Computed values

[DFT (r2SCAN)] Ta3Nb4B2C6 (space group P-3m1): calculated band gap = 0.00 eV
[DFT (r2SCAN)] beta-BiAgSe2: calculated band gap = 0.49 eV [experimental value: BiAgSe2 (P-3m1): band gap 0.6 eV (at an unstated temperature)]